Simulation summary

DFT (r2SCAN) run on cubic ScMgIr2 [Fm-3m, cubic] finished: ε″ (interband, 0.5 eV) = 16, ε″ (interband, 0.75 eV) = 9.7, ε″ (interband, 1 eV) = 9.8, ε″ (interband, 1.25 eV) = 10, ε″ (interband, 1.5 eV) = 17, ε″ (interband, 2 eV) = 14
r²SCAN+U run on Sr2LaNpO6 [P21/c] finished: absolute local spin moment on Np including SOC = 1.71 Bohr magnetons
r²SCAN+D3 run on non-crystalline Te79Sb21 (remark: a learned potential made the glass) finished: calculated electronic band gap ignoring tail states = 0.813 eV
DFT (r2SCAN) run on orthorhombic La3YNi4 [Pmm2, orthorhombic] (remark: metallic, and in good metals electrons carry most of the heat) finished: K/μ = 3.71, longitudinal acoustic velocity = 3.40 km s⁻¹, S-wave velocity VS = 1.51 km s⁻¹, average sound velocity = 1.71 km s⁻¹, Debye temp. = 181 K, lower limit of lattice thermal conductivity = 0.45 W/mK
r²SCAN+rVV10 run on K2TcBr6 [Fm-3m] finished: closest Tc–Br contact distance = 2.51 Å, closest K–Br contact distance = 3.64 Å
HSE06+BSE run on trigonal SrNiSeO6 [P312, trigonal], at 6 GPa finished: energy of the first bright exciton = 2.309 eV
r²SCAN0 run on eitelite Na2Mg(CO3)2 finished: calculated smallest direct gap = 8.05 eV
DFT (r2SCAN) run on tetragonal ZrSnSb [P4/nmm, tetragonal] finished: zz component of the Zr electric-field-gradient tensor in its principal axis system = -1.51 ×10²¹ V/m², Zr quadrupolar asymmetry parameter ηQ = 0.00, absolute value of eQV_zz/h at the zirconium nucleus = 6.43 MHz, highest pure quadrupole resonance frequency of zirconium = 1.93 MHz, zz component of the Sn electric-field-gradient tensor in its principal axis system = -19.7 ×10²¹ V/m², Sn quadrupolar asymmetry parameter ηQ = 0.00
r²SCAN+rVV10 run on monoclinic La5YP6 [C2/m, monoclinic] finished: ε″ (interband, 3 eV) = 7.9, ε″ (interband, 5 eV) = 7.6
r²SCAN with HSE06 band edges run on orthorhombic Sb2O3 [Pccn, orthorhombic], F substitutional on O, site 4c at 0.25 0.25 0.02 finished: trap level Et − Ev (+/-) = 2.53 eV, trap depth Ec − Et (+/-) = 0.66 eV
r²SCAN + spin-orbit coupling run on triclinic Sr5Ti2N6 [P-1, triclinic] finished: valence-band spin splitting = 0.00 meV, VB spin-splitting coefficient α = 0.00 eV Å, conduction-band spin splitting = 0.00 meV, spin-splitting parameter α of the conduction band = 0.00 eV Å
hybrid DFT (HSE06) run on monoclinic K3TbF6 [P21/c, monoclinic] finished: ω_max(Γ) in HSE06 without LO-TO splitting = 464 cm-1, HSE06-calculated scattering efficiency S of the strongest Raman band above 50 cm⁻¹ = 4.7 10⁻⁹ per cm and steradian, total Raman scattering efficiency above 50 cm⁻¹ (HSE06, LO modes excluded) = 21.7 10⁻⁹ per cm and steradian, area of the dominant Raman line normalised to that of the whole spectrum, from the HSE06 hybrid functional = 22 %
DFT (r2SCAN) run on SnP2O7 [P21/c], at 600 K finished: lattice thermal conductivity along the a axis within a single 100 nm grain = 1.5 W/mK, intragranular κ_lat along the b axis (grain size 100 nm) = 1.4 W/mK, grain-interior phonon thermal conductivity parallel to c at 100 nm grain size = 1.5 W/mK
DFT (r2SCAN) run on lacunar spinel AlV4S8 [F-43m, cubic] finished: zz component of the Al electric-field-gradient tensor in its principal axis system = 0.00 ×10²¹ V/m², zz component of the V electric-field-gradient tensor in its principal axis system = -0.19 ×10²¹ V/m², V quadrupolar asymmetry parameter ηQ = 0.00, absolute value of eQV_zz/h at the vanadium nucleus = 0.233 MHz, highest pure quadrupole resonance frequency of vanadium = 0.050 MHz
hybrid DFT (HSE06) run on LiBe2AlO4 [R-3m] finished: calculated bandgap = 9.02 eV
DFT (PBEsol) run on Zr2N2Te [P63/mmc], at 15 GPa finished: lowest optical-branch frequency at the BZ center (negative for an imaginary mode) = 88.39 cm-1
hybrid DFT (HSE06) run on C11b Cr2Al finished: calculated bandgap = 0.00 eV
r²SCAN+D3(BJ) run on 2H-WSe2, +3% uniaxial strain along [11-20] finished: lowest optical-branch frequency at the BZ center (negative for an imaginary mode) = 21.44 cm-1, average lattice thermal conductivity at room temperature = 36.63 W/mK, κ_lat ⊥ c at room temperature = 53.77 W/mK, lattice thermal conductivity in the c direction at room temperature = 2.351 W/mK, mean phonon thermal conductivity κph at room temperature, excluding phonon-isotope scattering = 39.30 W/mK [expt.: unstrained WSe2 (P63/mmc): thermal conductivity = 40 W/(m K) (in the basal plane, 295 K, time-domain thermoreflectance), thermal conductivity = 2.45 W/(m K) (along c, 295 K, time-domain thermoreflectance)]
MACE-MPA-0 (machine-learned potential) run on tetragonal Cd3SnSe4 [I-42m, tetragonal], -1% uniaxial strain along [100] finished: lowest optical-branch frequency at the BZ center (negative for an imaginary mode) = 26.04 cm-1
Boltzmann equation in r²SCAN, with Mg's mass set to 63.5 run on wurtzite MgSe [P63mc], temperature: 300, mass of: Mg, mass: 63.5 finished: κl,avg (300 K, BTE, r2SCAN, mass of one element modified) = 17.27 W/mK, lattice thermal conductivity along the most conductive direction at room temperature (BTE, r2SCAN, atomic mass of one element changed) = 17.66 W/mK, r2SCAN BTE phonon thermal conductivity κph in the direction of poorest heat conduction at room temperature, with one element assigned a different mass = 17.08 W/mK, ratio of maximum to minimum directional lattice thermal conductivity at room temperature from the Boltzmann transport equation with r2SCAN and an altered atomic mass for one element = 1.03, direction-averaged κL at room temperature without isotope scattering (r2SCAN phonon BTE, modified atomic mass for one element) = 18.40 W/mK, mean relative phonon linewidth at room temperature (BTE, r2SCAN, one element's mass changed) = 0.79 %
r²SCAN+U run on cubic Ra2AmWO6 [Fm-3m, cubic] finished: n(O 2p) per atom summed over filled states = 4.9, centroid of the occupied O 2p PDOS (EF = 0) = -4.85 eV
r²SCAN+rVV10 run on Pm-3m LaMg(100) on P-3m1 ThCu2P2(0001) (remark: this method failed a lab check: work of separation) finished: W_sep = 2.08 J/m²
DFT (r2SCAN) run on LiHgNpO5 [C2/c] finished: calculated bandgap = 1.20 eV
r²SCAN with HSE06 band edges run on akimotoite (MgSiO3) [R-3, rhombohedral], Si vacancy (remark: further charges may be stable) finished: trap level Et − Ev (3-/4-) = 5.08 eV, trap depth Ec − Et (3-/4-) = 3.06 eV
DFT (r2SCAN) run on hexagonal Mg2PtIn [P63/mmc, hexagonal] finished: spectral reflectance R(λ) at 450 nm = 48 %, spectral reflectance R(λ) at 550 nm = 59 %, spectral reflectance R(λ) at 633 nm = 54 %, spectral reflectance R(λ) at 650 nm = 54 %
DFT (r2SCAN) run on trigonal Ra3P6O6N8 [P-3, trigonal] finished: r2SCAN band gap without spin-orbit coupling = 5.04 eV
DFT (r2SCAN) run on HfZr3Sb4 [R3] finished: C_abs/V of a small sphere in water (400–700 nm) = 12 μm²/μm³, C_abs/V of a small sphere in water (700–1350 nm) = 5.3 μm²/μm³
Tersoff (force field) run on tetragonal Ge7Si [P-4m2, tetragonal], -1.6% biaxial strain in the (001) plane finished: V/N = 21.8 Å^3/atom
r²SCAN+rVV10 with HSE06 band edges run on tetragonal AgCu2NbSe4 [P-42m, tetragonal], Cu on the Ag site, in the growth that favours it most finished: formation energy with the Fermi level at midgap = 0.12 eV
DFT (r2SCAN) run on rhombohedral LiPaF6 [R-3, rhombohedral] finished: V/N = 14.1 Å^3/atom
DFT (r2SCAN) run on hexagonal CaCu2Sn [P63/mmc, hexagonal] finished: elastic shear modulus = 31.1 GPa, elastic modulus (E) = 78.5 GPa, Poisson's ratio (μ) = 0.26, mass per unit volume = 5.76 g/cm3, bulk modulus B = 48.4 GPa, universal anisotropy = 1.2
DFT (r2SCAN) run on τ-Co23B6 finished: mass per unit volume = 8.49 g/cm3, cohesive energy per atom = 5.09 eV atom⁻¹, density of states at the Fermi energy = 0.76 per eV per atom